Simulation summary

- Rb2TeSe2 (Cmc21): r2SCAN+rVV10 CBM effective mass 0.53 m0
- NaWO₃ (Pm3̄m): r2SCAN formation energy per atom -2.29 eV atom⁻¹
- TmMgZn₄ (F4̄3m): r2SCAN formation energy per atom -0.27 eV atom⁻¹
- K2ZnO2 (Ibam): HSE06 computed E_gap 3.72 eV
- KLaSiSe4 (P21): r2SCAN formation energy per atom -1.51 eV atom⁻¹
- CaTiO3 (R-3): HSE06 (remark: without LO-TO splitting) highest optical phonon frequency at Γ 717 cm-1
- TlSiTe₂ (C2/m), spin-unpolarized: r2SCAN average volume per atom 36.0 Å³/atom
- Li₁₅Ga₄ (R3̄m): PBE computed E_gap 0.00 eV
- PdCu₄ (P4₂/m): r2SCAN formation energy per atom -0.07 eV atom⁻¹
- chalcopyrite silver indium telluride: r2SCAN+rVV10 shear modulus of elasticity 14 GPa, elastic modulus (E) 37 GPa
- Tl2HgSnS4 (I-42m): an optimally tuned hybrid (PBE-based, with a spin-orbit correction) computed difference between the minimum direct gap and the fundamental gap with the optimally tuned hybrid functional 0.00 eV
- Y₂LuB₆ (R3̄m): WC DOS within ~0.4 eV of EF 0.315 states/eV per atom
- Li5Cu2O4(O2)2 (Amm2): PBE ρ_calc 3.29 g/cc, atomisation energy per atom 3.80 eV atom⁻¹, D(EF) 0.28 per eV per atom
- BeCdSeTe (Pmm2): PBEsol computed lowest direct band-gap energy E_dir 0.987 eV
- HgAs₂O₆ (P3̄1m): r2SCAN average volume per atom 11.5 Å³/atom; vs measured: volume = 11.28 Å³/atom (293 K, diffraction)
- Rh₃BiH (Pm3̄m): r2SCAN with the coupling to phonons electronic heat capacity coefficient γel (r2SCAN functional) 10.99 mJ/(mol K²)
- BaSr₂Hf₃O₉ (P4/mmm): r2SCAN (remark: doubtful) formation energy per atom -3.73 eV atom⁻¹
- Rb₂CuMgF₆ (Pmmm): r2SCAN total magnetic moment per atom 0.10 μB per atom
- CdZnIn₄O₈ (F4̄3m), -0.75% [001] uniaxial strain: revPBE computed E_gap 1.27 eV
- NbBr2F2 (Immm): r2SCAN+rVV10 chain binding energy 138 meV/Å
- L10 titanium aluminide: r2SCAN ρ_calc 3.87 g/cc, decomposition energy (negative if stable) -21 meV atom⁻¹, atomisation energy per atom 4.58 eV atom⁻¹, D(EF) 0.78 per eV per atom; vs measured: TiAl (L1_0, P4/mmm): cohesive energy = 4.51 eV per atom; TiAl (γ, P4/mmm): density = 3.83 g/cm³
- zinc-blende boron phosphide (F4̄3m), +2.4% [111] uniaxial strain: GFN1-xTB (tight binding) strain energy per atom 7.462 meV atom⁻¹, uniaxial stress σ (positive in tension) 8.204 GPa
- CsSrAsS₄ (Pnma): r2SCAN+rVV10 computed E_gap 2.46 eV
- BaSr2UO6 (Pc): r2SCAN ρ_calc 6.38 g/cc, decomposition energy (negative if stable) 11 meV atom⁻¹, atomisation energy per atom 6.15 eV atom⁻¹